Simulation summary

Within r2SCAN with HSE06 band edges, a vacancy on the As sublattice in icosahedral boron arsenide (B6As) is found to have a number of unpaired electrons in the +1 charge state of 0.00, a number of unpaired electrons in the 0 charge state of 1 and a number of unpaired electrons in the -2 charge state of 1.

Within r2SCAN+rVV10, NiAl(110) on HfO2(−111) (baddeleyite structure) is found to have an interfacial distance of 1.63 Å.

Cs6CdF8 (space group R-3) was studied in r2SCAN meta-GGA, where its volume per atom equals 24.1 Å³ per atom.

Within r2SCAN meta-GGA, SrMnAl3 (space group Pm-3m) (remark: With all its spins parallel, the crystal lies 146 meV per spin above this order in r2SCAN, which is far less than in the model. So its spins don't follow the model, and none of these values can be relied on) is found to have a Néel temperature of 980 K, a magnetic ordering temperature in the mean-field approximation of 1320 K, an asymptotic Curie temperature of -1060 K, an energy span of the magnon dispersion of 546 meV and a maximum magnon velocity of 220 km s⁻¹.

Within r2SCAN meta-GGA, LiOsF6 (space group R-3) is found to have a theoretical E_g^dir of 2.13 eV and a bandgap calculated with spin–orbit coupling (SOC) of 1.74 eV.

Within MACE-MPA-0 (machine-learned potential), Ag2CdGeS3Te (space group Cm) is found to have a volume per atom of 25.9 Å³ per atom.

MoCrB (space group Pnma) was studied in r2SCAN meta-GGA, where its occupation n_4d per Mo atom equals 5.1, its band center ε_4d − E_F of occupied Mo states equals -3.47 eV, its occupation n_3d per Cr atom equals 5.1, its band center ε_3d − E_F of occupied Cr states equals -2.79 eV, its occupation n_2p per B atom equals 2.5 and its band center ε_2p − E_F of occupied B states equals -4.15 eV.

DyMnNi4 (space group F-43m) was studied in r2SCAN meta-GGA (remark: 4f moments left out), where its maximum atomic magnetic moment μ_max equals 4.13 μB, its spontaneous magnetization equals 0.81 T, its absolute spin polarisation at the Fermi level equals 72 % and its min(E_non-FM) − E_FM equals 31 meV per magnetic atom.

CuNbO3 (space group P21/c) was studied in r2SCAN shifted to the HSE06 gap, where its theoretical offset of the absorption onset above the band gap equals 0.33 eV, its direct absorption coefficient at 589 nm equals 0.65 per μm and its ideal solar conversion efficiency of a 0.5 micron thick PV cell without phonon-assisted absorption equals 17.3 %.

A neutral Ni-on-Pd antisite in ScPdNiGa (space group F-43m) (32-atom cell) was studied in r2SCAN+rVV10, where its DOS near E_F (about ±0.4 eV) equals 0.575 states/eV per atom.

NaI(110)/Sr2PdO3(001) was studied in r2SCAN+rVV10, where its work of separation W_sep equals 0.358 J/m^2, its minimum atom–atom distance between film and substrate equals 2.32 Å and its interfacial dipole energy equals 1.13 eV.

Within r2SCAN meta-GGA, LaMg2CuAu4 (space group R-3m) is found to have a reflectance trough wavelength of 440 nm and a R_min at the reflectivity dip of 52 %.

Ni2GeSi (space group P21/m) was studied in r2SCAN meta-GGA, where its λ equals 0.23, its percentage of the electron-phonon coupling constant λ from the three lowest branches equals 25 %, its SC transition temperature (Tc) equals 0.00 K, its anisotropic superconducting transition temperature equals 0.00 K, its electronic heat capacity coefficient renormalised by electron-phonon coupling equals 3.1 mJ/(K² mol of formula units) and its total density of states at E_F (spin up + spin down) equals 0.27 per eV per atom.

Within r2SCAN+rVV10 with HSE06 band edges, a Pb-on-Te antisite in rocksalt lead monotelluride (space group Fm-3m) is found to have a zero-phonon energy for hole capture at a centre of charge +3 of 0.65 eV, a reorganization energy for hole capture by the q = +3 defect of 0.15 eV, an average phonon energy ⟨ħω⟩ for hole trapping at a defect of charge +3 of 10 meV, a HR factor S, lower limit (h⁺ capture, charge state +3) of 15.6, a classical barrier for nonradiative hole capture in charge state +3 of 0.39 eV and a vertical emission energy for radiative hole capture by the +3 state of 0.49 eV.

AgCrSe2 (silver chromium diselenide) (space group R3m) was studied in r2SCAN meta-GGA, where its dω/dP of the highest-frequency phonon equals 4.7 cm-1/GPa, its Grueneisen coefficient of the highest-lying vibrational mode equals 1.15, its minimum of −∂ln ω_i/∂ln V over modes with ω_i ≥ 50 cm-1 equals 1.15 and its K_0 equals 69 GPa. Experimentally, it has a bulk modulus of 57.8 GPa (roughly, at room temperature, from ultrasonic speeds of sound).

SrInGaF6 (space group P312) was studied in r2SCAN meta-GGA (remark: elastically unstable), where its second-order elastic constant C11 equals 58.6 GPa, its second-order elastic constant C12 equals 59.9 GPa, its second-order elastic constant C13 equals 19.7 GPa, its second-order elastic constant C33 equals 21.1 GPa, its second-order elastic constant C44 equals 7.4 GPa and its second-order elastic constant C15 equals 2.5 GPa.

Within r2SCAN meta-GGA, La4Sn2Sb (space group I-42d) is found to have a product of resistivity and electron mean free path along the least favourable axis of 47.0 ×10⁻¹⁶ Ω m² and a spin polarization P of the electric current of 58 %.

Within DFT-LDA, RbAg2AuS2 (space group C2/c) is found to have a hole eff. mass (directional harmonic avg.) of 0.518 mₑ.

La2O2(CO3) (lanthanum dioxide carbonate) (space group C2/c) was studied in r2SCAN meta-GGA, where its G-modulus equals 49.3 GPa, its Young's modulus (Y) equals 130 GPa, its Poisson's ratio ν equals 0.32, its crystal density equals 5.34 g/cm3, its bulk modulus under hydrostatic loading equals 115 GPa and its elastic anisotropy index Aᵁ equals 0.34.

Within r2SCAN meta-GGA, Fr5CuO2Po (space group P4/mmm) (+0.5% uniaxial strain along [110]) is found to have a theoretical minimum direct energy gap of 0.396 eV.

The (110) surface of LuHfRu2 (space group Fm-3m) was studied in the study of adsorption in HSE06 (starting from r2SCAN's structures), where its hybrid-DFT (HSE06) adsorption energy for *H equals -1.252 eV.

Within r2SCAN meta-GGA, Sr2NiAuAs2 (space group P-6m2) is found to have a Re(ε) at 633 nm of 6.6 and an optical dielectric constant (imaginary part, 633 nm) of 6.7.

Within r2SCAN+rVV10, Rb3PaU3S8 (space group R-3m) is found to have a crystal binding energy relative to isolated atoms of 5.25 eV/atom, a crystal density of 5.38 g/cm3 and a heat of formation with spin-orbit effects included of -1.761 eV/atom.

Zr2RuPd (space group Fm-3m) was studied in r2SCAN meta-GGA, where its lowest ω_opt(Γ) (< 0 if imaginary) equals 104.1 cm^-1.